Compound; Symmetry; System; Method; Atomic volume [Å³/atom]; measured
ZrCa6Se2S6; Fm-3m; -; rev-vdW-DF2; 24.7; -
PtCo3Nb4Ge4; Pm; -; PBEsol; 14.2; -
La2SrSe3; P-3m1; -; LDA; 27.4; -
V4Mo; I4/m; -; r2SCAN; 13.8; -
CuKRb2F6; I4/m; -; r2SCAN; 16.8; -
C4H3N3; Pc; -; r²SCAN+D3(BJ); 10.4; volume = 10.74 Å³/atom (158 K, diffraction)
BiSb2Te3; P-3m1; -; r²SCAN+rVV10; 33.3; -
SnGaTi4; P-6m2; (11-20) biaxial strain, ε = -4.5%; optB88-vdW; 16.4; -